According to GGA-PBEsol, B1 potassium fluoride (KF) has an orientation-averaged linear thermal expansion coefficient α$_{L}$(300 K) of 33.40 ppm/°C, a mode-averaged Grüneisen parameter at T = 300 K of 1.619, a C$_{p}$(300 K) of 49.52 J/(mol K) and a standard entropy at 298.15 K of 66.64 J/(mol K). Experiment gives it a linear thermal expansion coefficient of 31 10⁻⁶/K (rock-salt), a Grüneisen parameter of 1.45 (298.15 K, thermodynamic), a heat capacity of 49.1 J/(mol K) (298 K) and a standard entropy of 66.6 J/(mol K) (298.15 K, evaluated compilation).
According to self-consistent phonons (a learned potential corrected by r²SCAN, on DFT's structure as the potential relaxed it when warm), BaZn2P2 (Pnma) (temperature: 300) has a lattice vibrational entropy at T = 300 K (SCPH, ML force field corrected to r2SCAN) of 167.5 J/(mol K) and a lowest temperature of dynamical stability from SCPH with an r2SCAN-corrected MLIP of 0.0 K.
At the GGA-PBEsol level, Sc2Al5Rh (I4/mmm) shows an orientation-averaged linear thermal expansion coefficient α$_{L}$(300 K) of 13.00 ppm/°C, a mode-averaged Grüneisen parameter at T = 300 K of 1.852, a C$_{p}$(300 K) of 185.44 J/(mol K) and a standard entropy at 298.15 K of 210.08 J/(mol K).
At the PBEsol, harmonic, at constant volume level, tetragonal BaHoFe$_{2}$O$_{5}$ (No. 123) shows a vibrational heat capacity at 298 K from PBEsol harmonic phonon calculations of 190.8 J/(mol K).
At the GGA-PBEsol level, rhombohedral silver bismuth telluride (AgBiTe2) (No. 166) shows a lowest optical phonon frequency at Γ (imaginary shown as negative) of 61.70 cm^-1, an orientation-averaged linear thermal expansion coefficient α$_{L}$(300 K) of 18.66 ppm/°C, a mode-averaged Grüneisen parameter at T = 300 K of 2.256, a C$_{p}$(300 K) of 102.84 J/(mol K) and a standard entropy at 298.15 K of 206.84 J/(mol K). In experiments on AgBiTe2 (room-temperature phase), the linear thermal expansion coefficient is 25 10⁻⁶/K (below 120 C).
According to PET-MAD, harmonic (on a structure that the potential relaxed and DFT didn't), Bi7O12 (R-3) has an edge ratio ν$_{high}$/ν$_{low}$ of the lowest-lying vibrational band gap predicted by an ML potential (1 for a gapless spectrum) of 1.02, a zero-point energy from a machine-learned potential of 44.6 meV per atom, a vibrational entropy at 298 K from a machine-learning potential of 559 J/(mol K) and a lattice specific heat C$_{v}$ at 298 K (harmonic phonons, ML potential) of 412 J/(mol K).
According to GGA-PBEsol, HfZr2C3 (I4/mmm) has a lowest optical phonon frequency at Γ (imaginary shown as negative) of 152.1 cm^-1, an orientation-averaged linear thermal expansion coefficient α$_{L}$(300 K) of 5.346 ppm/°C, a mode-averaged Grüneisen parameter at T = 300 K of 1.556, a C$_{p}$(300 K) of 114.18 J/(mol K) and a standard entropy at 298.15 K of 107.40 J/(mol K).
At the GGA-PBEsol level, akimotoite (MgSiO3) (R-3) (at 9 GPa) shows a lowest optical phonon frequency at Γ (imaginary shown as negative) of 304.0 cm^-1, an orientation-averaged linear thermal expansion coefficient α$_{L}$(300 K) of 5.122 ppm/°C, an in-plane (⊥ c) coefficient of linear thermal expansion at 300 K of 4.519 ppm/°C, a linear thermal expansion coefficient parallel to the c axis at 300 K of 6.327 ppm/°C, a mode-averaged Grüneisen parameter at T = 300 K of 1.223 and a C$_{p}$(300 K) of 77.25 J/(mol K). In experiments on MgSiO3 (R-3) at ambient pressure, the linear thermal expansion coefficient is 8.13 10⁻⁶/K (298 to 876 K, X-ray cell volumes) and the heat capacity is 77 J/(mol K) (300 K, smoothed fit to three published calorimetric data sets). In experiments on MgSiO3 (enstatite, Pbca) at ambient pressure, the Grüneisen parameter is 1.23 (300 K). In experiments on MgSiO3 (ilmenite, R-3) at ambient pressure, the linear thermal expansion coefficient is 10 10⁻⁶/K (along c, 298 to 876 K).
At the GGA-PBEsol level, AlB2-type HfB2 (P6/mmm) shows a standard entropy at 298.15 K of 41.76 J/(mol K). As measured, HfB2 (P6/mmm) has a standard entropy of 10.2 cal/(mol K) (298 K).
At the PET-MAD, harmonic (on a structure that the potential relaxed and DFT didn't) level, tetragonal SrInGaTe$_{4}$ (No. 82) (element: Sr) shows an edge ratio ν$_{high}$/ν$_{low}$ of the lowest-lying vibrational band gap predicted by an ML potential (1 for a gapless spectrum) of 1.07, a zero-point energy from a machine-learned potential of 19.5 meV per atom, a vibrational entropy at 298 K from a machine-learning potential of 325.5 J/(mol K), a lattice specific heat C$_{v}$ at 298 K (harmonic phonons, ML potential) of 170.1 J/(mol K), a strontium phonon band centre from a machine-learned interatomic potential of 81 cm^-1 and a single-axis rms vibrational amplitude of strontium at 298 K with a machine learning interatomic potential of 0.147 Å.
According to PBEsol, quasi-harmonic to first order, at constant pressure, with the electrons' part, if any, Li3RhHg4 (Im-3m) has an isobaric heat capacity C$_{p}$ at 300 K (PBEsol) of 194.4 J/(mol K).
According to PBEsol, with the coupling to phonons, β-Sn (I41/amd) (mu star: 0.09) has a linear specific heat coefficient of 1.93 mJ/(mol K²). Experimentally, it has a Sommerfeld coefficient of 1.78 mJ/(mol K²) (β (white)).
At the PET-MAD, by thermodynamic integration level, orthorhombic RhZn$_{2}$ (No. 63) shows a melting point predicted by a universal machine-learning interatomic potential of 1334 K, a melting enthalpy ΔH$_{m}$ from a foundation-model potential of 52.2 kJ/mol and a volume change on fusion calculated with a universal interatomic potential of 6.5 %.
According to PET-MAD, harmonic (on a structure that the potential relaxed and DFT didn't), cubic sodium hydride (NaH) (No. 225) (element: Na) has an edge ratio ν$_{high}$/ν$_{low}$ of the lowest-lying vibrational band gap predicted by an ML potential (1 for a gapless spectrum) of 1.96, a zero-point energy from a machine-learned potential of 78.9 meV per atom, a vibrational entropy at 298 K from a machine-learning potential of 38.2 J/(mol K), a lattice specific heat C$_{v}$ at 298 K (harmonic phonons, ML potential) of 34.4 J/(mol K), a sodium phonon band centre from a machine-learned interatomic potential of 157 cm^-1 and a single-axis rms vibrational amplitude of sodium at 298 K with a machine learning interatomic potential of 0.134 Å. Experiment gives NaH (Fm-3m) a standard entropy of 40 J/(mol K) (cubic, 298 K) and a heat capacity of 36.39 J/(mol K) (298 K).
At the PET-OMat, anharmonic (SCPH), at 300 K, on a structure that the potential relaxed and DFT didn't level, triclinic CrThP$_{2}$O$_{8}$ (No. 2) (temperature: 300) shows an equilibrium volume at 300 K (SCPH, MLIP) of 12.02 Å^3/atom and a MLP-based SCPH phonon entropy S$_{ph}$ at 300 K of 212 J/(mol K).
At the PET-OMAD-S (machine-learned potential) level, tetragonal KNa$_{3}$Mg$_{4}$Sb$_{4}$ (No. 107) shows an orientation-averaged linear thermal expansion coefficient α$_{L}$(300 K) of 28.32 ppm/°C, a mode-averaged Grüneisen parameter at T = 300 K of 1.548, a C$_{p}$(300 K) of 297.8 J/(mol K) and a standard entropy at 298.15 K of 469.1 J/(mol K).
According to GGA-PBEsol, PtAs2 (Pa-3) has a lowest optical phonon frequency at Γ (imaginary shown as negative) of 101.0 cm^-1, an orientation-averaged linear thermal expansion coefficient α$_{L}$(300 K) of 6.636 ppm/°C, a mode-averaged Grüneisen parameter at T = 300 K of 1.453, a C$_{p}$(300 K) of 69.87 J/(mol K) and a standard entropy at 298.15 K of 89.07 J/(mol K).
According to PET-OMAD-S (machine-learned potential), tetragonal CaRu$_{2}$As$_{2}$ (No. 139) has a lowest optical phonon frequency at Γ (imaginary shown as negative) of 138.8 cm^-1, an orientation-averaged linear thermal expansion coefficient α$_{L}$(300 K) of 12.92 ppm/°C, a mode-averaged Grüneisen parameter at T = 300 K of 1.800, a C$_{p}$(300 K) of 118.65 J/(mol K) and a standard entropy at 298.15 K of 158.00 J/(mol K).
At the PBEsol, harmonic, at constant volume level, tetragonal CsNaS (No. 129) (element: Na) shows a vibrational heat capacity at 298 K from PBEsol harmonic phonon calculations of 72.0 J/(mol K).
According to GGA-PBEsol, tetragonal Be$_{2}$SeS (No. 115) has an orientation-averaged linear thermal expansion coefficient α$_{L}$(300 K) of 6.415 ppm/°C, a mode-averaged Grüneisen parameter at T = 300 K of 0.832, a C$_{p}$(300 K) of 76.04 J/(mol K) and a standard entropy at 298.15 K of 73.48 J/(mol K).
At the PET-OMAD-S (machine-learned potential) level, rock-salt LiBr (Fm-3m) shows an orientation-averaged linear thermal expansion coefficient α$_{L}$(300 K) of 38.66 ppm/°C, a mode-averaged Grüneisen parameter at T = 300 K of 1.747, a C$_{p}$(300 K) of 49.98 J/(mol K) and a standard entropy at 298.15 K of 72.44 J/(mol K). Experiment gives it a linear thermal expansion coefficient of 50 10⁻⁶/K (NaCl type), a Grüneisen parameter of 1.834 (rock salt, 300 K), a heat capacity of 48.1 J/(mol K) (fcc, 298 K) and a standard entropy of 74.27 J/(mol K) (298.15 K).
At the PET-OMAD-S (machine-learned potential) level, C49 HfSi2 (Cmcm) shows a lowest optical phonon frequency at Γ (imaginary shown as negative) of 115.2 cm^-1, an orientation-averaged linear thermal expansion coefficient α$_{L}$(300 K) of 8.764 ppm/°C, a mode-averaged Grüneisen parameter at T = 300 K of 1.494, a C$_{p}$(300 K) of 66.93 J/(mol K) and a standard entropy at 298.15 K of 76.92 J/(mol K). Measurements on it find a linear thermal expansion coefficient of 8.6 10⁻⁶/K (298 K) and a heat capacity of 66.53 J/(mol K) (298.15 K).
At the PBEsol, quasi-harmonic to first order, at constant pressure, with the electrons' part, if any level, hexagonal YCuSi (No. 194) shows an isobaric heat capacity C$_{p}$ at 300 K (PBEsol) of 70.8 J/(mol K).
According to GGA-PBEsol, B1 barium selenide (BaSe) has an orientation-averaged linear thermal expansion coefficient α$_{L}$(300 K) of 13.89 ppm/°C, a mode-averaged Grüneisen parameter at T = 300 K of 1.463, a C$_{p}$(300 K) of 49.82 J/(mol K) and a standard entropy at 298.15 K of 91.10 J/(mol K). When it is measured, the standard entropy is 89.6 J/(mol K) (298 K).